crystal  symmetry  system  method  remark  result  experiment
orthorhombic K2Pu2Cl7  Cmmm, No. 65  -  r²SCAN+U  -  spin polarisation of current 100 %  -
monoclinic C9H4N2O4Pb  P2_1/c, No. 14  -  r²SCAN+rVV10  -  mean Bader charge (Pb) 1.52 e; mean Bader charge (C) 0.60 e; mean Bader charge (O) -1.28 e; mean Bader charge (N) -1.34 e; mean Bader charge (H) 0.23 e  -
tetragonal MnCrAsO6  P4_2nm, No. 102  evaluated at temperature T = 600 K  r²SCAN+U  -  lattice thermal conductivity within one 100 nm grain (a) 11 W/(m K); lattice thermal conductivity within one 100 nm grain (b) 11 W/(m K); lattice thermal conductivity within one 100 nm grain (c) 13 W/(m K)  -
MoMnSi  P-62m  -  r²SCAN + SOC  -  orbital moments (spins along [210], Mo) 0.001 μB; orbital moments (spins along c, Mo) 0.002 μB  -
tetragonal FeNiP  I-4m2, No. 119  -  DFT-r2SCAN  -  colour CIELAB (L*) 79; colour CIELAB (a*) -2; colour CIELAB (b*) 5; colour CIELAB (C*) 5  -
BeZnCd4Te6  Cm  -  DFT (LDA)  -  calculated band gap 0.89 eV  -
orthorhombic LaRh2P2  Fmmm, No. 69  Te at the P position (Te_{P}) (4-fold site), substitution level 1/12  r²SCAN+SOC  -  density of states within about 0.4 eV of the Fermi level 0.425 states/eV per atom  -
tetragonal SmTe2 (samarium ditelluride)  P4/nmm, No. 129  -  r²SCAN + SOC  The undoped crystal's own electrons and holes change the coefficient by 10 μV/K or more up to 10²⁰ per cm³ at 300 K, up to 10²¹ at 600 K and up to 10²¹ at 900 K, and the second set's often at heavier doping and lower temperature too. Those values hang on the overlap, and on giving electrons and holes the same relaxation time. r2SCAN can close a real gap  undoped Seebeck coefficient (a, 300 K) 1 μV/K; undoped Seebeck coefficient (a, 600 K) 2 μV/K; undoped Seebeck coefficient (a, 900 K) 2 μV/K; undoped Seebeck coefficient (c, 300 K) -29 μV/K; undoped Seebeck coefficient (c, 600 K) -42 μV/K; undoped Seebeck coefficient (c, 900 K) -49 μV/K  -
orthorhombic CaNi5In7  Imm2, No. 44  -  DFT-r2SCAN  -  reflectance (450 nm) 52 %; reflectance (550 nm) 51 %; reflectance (633 nm) 50 %; reflectance (650 nm) 51 %  -
orthorhombic SrCaPb  Pnma, No. 62  -  DFT-r2SCAN  -  mean phonon frequency (Sr) 86 cm-1; mean phonon frequency (Ca) 155 cm-1; mean phonon frequency (Pb) 65 cm-1  -
monoclinic AlF3 (aluminum fluoride)  P2_1/m, No. 11  -  DFT-r2SCAN  -  formation energy -3.85 eV/atom  AlF3 (R-3c): formation enthalpy = -1511 kJ/mol (298.15 K, evaluated thermochemical table)
monoclinic K3La2PrO6  C2/m, No. 12  -  r²SCAN shifted to the HSE06 gap  4f levels left out  onset of direct absorption at 1 per μm 5.19 eV; calculated onset above band gap 0.01 eV; onset of direct absorption at 10 per μm 5.52 eV; direct absorption at 589 nm 0.00 per μm; efficiency of an ideal solar cell 0.5 μm thick by direct absorption 0.0 %  -